Calculated properties

compound	symmetry	system	functional	remark	result	measured
cubic Ba4CuSb3O12	Im-3m	-	DFT-r2SCAN	may be too low, without LO-TO splitting	highest phonon frequency 665 cm-1	-
Na4MgH6	Cc	-	DFT-r2SCAN	-	field gradient Vzz (Mg) -1.47 ×10²¹ V/m²; field gradient's asymmetry (Mg) 0.11; quadrupole coupling size (Mg) 7.09 MHz; highest NQR line (Mg) 2.12 MHz	-
CsPb(CO3)F	P-6m2	(10-10) surface, ending in Cs over 2 O, from the bulk band edges	DFT-r2SCAN	-	surface ionization energy 3.6 eV	-
monoclinic Sb2O3	P21/c	(010) in-plane biaxial strain of -3.6%	PET-OMat-S+D3(BJ) (machine-learned potential)	without LO-TO splitting	highest zone-center phonon frequency 625 cm⁻¹	unstrained Sb2O3 (Pccn): highest zone-centre phonon = 683.3 cm⁻¹ (powder, Raman)
monoclinic SiSe2	P21/c	Se_Si, at (0.12, 0.06, 0.12) on a 4e lattice site	DFT-HSE06	-	transition level above valence band (+2/0) 0.76 eV; transition level below conduction band (+2/0) 2.49 eV; transition level above valence band (0/-1) 1.98 eV; transition level below conduction band (0/-1) 1.27 eV; transition level above valence band (-1/-2) 2.45 eV; transition level below conduction band (-1/-2) 0.79 eV	-
La3Pd4Al4	I-43m	-	DFT-r2SCAN	-	wavelength (dip in reflectance) 400 nm; reflectance (dip in reflectance) 39 %	-
orthorhombic Ca2Ge	-	V_Ge	r²SCAN with HSE06 band edges	further charges may be stable	transition level above valence band (+2/+1) 0.35 eV; transition level below conduction band (+2/+1) 0.39 eV; transition level above valence band (+1/0) 0.58 eV; transition level below conduction band (+1/0) 0.16 eV	-
trigonal LaPtSb	P3m1	-	r²SCAN+rVV10	-	absorption of a small sphere in water (400 to 700 nm) 14 μm²/μm³; absorption of a small sphere in water (700 to 1350 nm) 3.4 μm²/μm³	-
monoclinic Gd2ZnO4	C2/m	-	DFT-r2SCAN	-	computed band gap 3.5 eV	-
orthorhombic ordered Sn0.125Si0.875	Pmm2	-	GW (G0W0 from HSE06)	-	computed band gap 1.0 eV	-
tetragonal MgC2	P42/mnm	Ti_Mg, site fraction 1/16	DFT-HSE06	-	substitution energy -0.3 eV	-
triclinic ZnCrSF5	P1	-	r²SCAN+U	-	elastic constant (C24) 2.4 GPa; elastic constant (C25) 7.8 GPa; elastic constant (C26) -2.2 GPa; elastic constant (C34) 14.3 GPa; elastic constant (C35) 13.1 GPa; elastic constant (C36) 4.2 GPa	-
orthorhombic MnGaSe3	Pnma	for T = 300 K	DFT-r2SCAN	-	median speed (heat carriers along the worst direction) 1.7 km/s; median lifetime (heat carriers along the worst direction) 79 ps	-
rhombohedral Ca3LaPd8	R3m	-	DFT-r2SCAN	-	reflectance (450 nm) 47 %; reflectance (550 nm) 53 %; reflectance (633 nm) 61 %; reflectance (650 nm) 61 %	-
CdC4O4·2H2O	P21/c	-	r²SCAN+rVV10	-	formation energy -0.9 eV per atom	-
tetragonal Ag2ZrF6	P42/mnm	-	r²SCAN shifted to the HSE06 gap	-	onset of direct absorption at 1 per μm 5.11 eV; computed onset above band gap 0.72 eV; onset of direct absorption at 10 per μm 6.29 eV; direct absorption at 589 nm 0.00 per μm; efficiency of an ideal solar cell 0.5 μm thick by direct absorption 0.0 %	-
face-centered cubic Pd(100)/tetragonal BaHfN2(001)	-	-	r²SCAN+rVV10	this method failed a lab check: work of separation	work of separation 1.70 J/m²	-
cubic Ba2NiRhO6	Fm-3m	-	r²SCAN+U	-	mean electron effective mass 5.00 electron masses	-
LiCuMn2O6	Cm	-	r²SCAN+U	-	mean electron effective mass 1.80 electron masses	-
rhombohedral Ni2MnSnO6	R3	for T = 600 K	r²SCAN+U	-	lattice thermal conductivity within one 100 nm grain (a) 4.6 W/(m K); lattice thermal conductivity within one 100 nm grain (b) 4.6 W/(m K); lattice thermal conductivity within one 100 nm grain (c) 4.8 W/(m K)	-
orthorhombic Pd2AgSe	Cmcm	-	DFT-r2SCAN	-	states at the Fermi level 0.55 per eV per atom	-
tetragonal Ni15PtAl4	P4/mmm	-	DFT-r2SCAN	-	log moment slope with log volume 1.51; hydrostatic bulk modulus 204 GPa	-
trigonal Ag2FeAlO4	P-3m1	-	r²SCAN+U shifted to the HSE06 gap	-	refractive index at 589 nm (across c) 2.55; refractive index at 589 nm (along c) 2.43	-
orthorhombic InOF	Fddd	indium 3d5/2 core state	DFT-HSE06	-	binding energy from the valence band top 439.57 eV	-